First-principles data

Within DFT-PBEsol, platinum silicide (Pt$_2$Si) in I4/mmm (-1% axial strain in the [001] direction) (remark: without LO-TO splitting) is found to have an ω$_{max}$(Γ) of 343 cm⁻¹.
Within DFT-r2SCAN, V2Ru in P4/mmm (remark: without LO-TO splitting) is found to have an ω$_{max}$(Γ) of 330 cm⁻¹.
Experiment gives NiTiO3 (R-3) a highest zone-centre phonon of 705 cm⁻¹ (powder, Raman spectroscopy). Within rigid-ion Morse (force field), NiTiO3 in R3 (remark: without LO-TO splitting) is found to have an ω$_{max}$(Γ) of 803 cm⁻¹.
Within DFT-r2SCAN, kyanite (Al2SiO5) in P-1 (remark: without LO-TO splitting) is found to have an ω$_{max}$(Γ) of 1021 cm⁻¹.
Within PET-OMAD-S (machine-learned potential), niobium rhodium silicide (NbRhSi) in F-43m (remark: without LO-TO splitting) is found to have an ω$_{max}$(Γ) of 303 cm⁻¹.
Hf3Si2 in P4/mbm (+1% biaxial strain in the (001) plane) was studied in PET-OMat-S (machine-learned potential) (remark: without LO-TO splitting), where its ω$_{max}$(Γ) equals 388 cm⁻¹.
Within DFT-r2SCAN, Al$_2$GaP$_2$As in I-4m2 (remark: without LO-TO splitting) is found to have an ω$_{max}$(Γ) of 450 cm⁻¹.
In the lab, Lu2C3N6 (R-3c) shows a highest zone-centre phonon of 2080 cm⁻¹ (infrared). Within DFT-r2SCAN, Lu$_2$C$_3$N$_6$ in R-3c (remark: without LO-TO splitting) is found to have an ω$_{max}$(Γ) of 2273 cm⁻¹.
A sheet of WS2 (-1% biaxial strain in its plane) was studied in Stillinger-Weber (force field) (remark: without LO-TO splitting), where its ω$_{max}$(Γ) equals 486 cm⁻¹.
Within DFT-r2SCAN, ZnBeS2 in R3m (remark: without LO-TO splitting) is found to have an ω$_{max}$(Γ) of 572 cm⁻¹.
Sc2AlHg in Fm-3m was studied in DFT-r2SCAN (remark: without LO-TO splitting), where its ω$_{max}$(Γ) equals 260 cm⁻¹.
NbZn2 in P6/mmm was studied in MACE-MPA-0 (machine-learned potential) (remark: without LO-TO splitting), where its ω$_{max}$(Γ) equals 245 cm⁻¹.